{"compound": "LiSnSb2", "space_group": "R-3m", "method": "r²SCAN", "volume [Å³ per atom]": 25.2}
{"compound": "trilithium arsenide (Li3As)", "space_group": "P63/mmc, hexagonal", "method": "GGA-PBE", "volume [Å³ per atom]": 16.1, "measured": "volume = 16.27 Å³/atom (diffraction)"}